DFT results

crystal  symmetry  experiment  method  remark  volume [Å³/atom]
KIrSnH6  R3m  -  r2SCAN  -  13
RaAu2Si2  I4/mmm  -  r2SCAN  -  22
YAcUO6  P3m1  -  r2SCAN  -  14
β-CdUO₄  -  volume 14.09 Å³/atom (diffraction)  r2SCAN+rVV10  -  14
Rh₂CoSn  I4/mmm  -  PBE  -  15
HfGeN₂  R3m  -  PET-OMat-S (machine-learned potential)  doubtful: it relaxed to a cell whose proportions differ from the given one's by over 8%  13
spinel Co₂MnS₄  -  -  r2SCAN  -  16
K2BeSiSe4  I-42m  -  r2SCAN  -  25
ReO₃Cl  Immm  -  r2SCAN+rVV10  -  18
La₂NiFeO₆  P2₁/c  -  r2SCAN  -  12
LaSn₂  Cmmm  -  r2SCAN  -  30
Cs2CeBr6  P-3m1  -  r2SCAN+rVV10  -  37
Al₄SbP₃  P-43m  -  PBE  -  23
AgGaSiSe₄  I-4  -  r2SCAN+rVV10  -  25
Rb₃AuPb₄  Imm2  -  r2SCAN+rVV10  -  40
TbTl₉  Cmmm  -  r2SCAN  -  29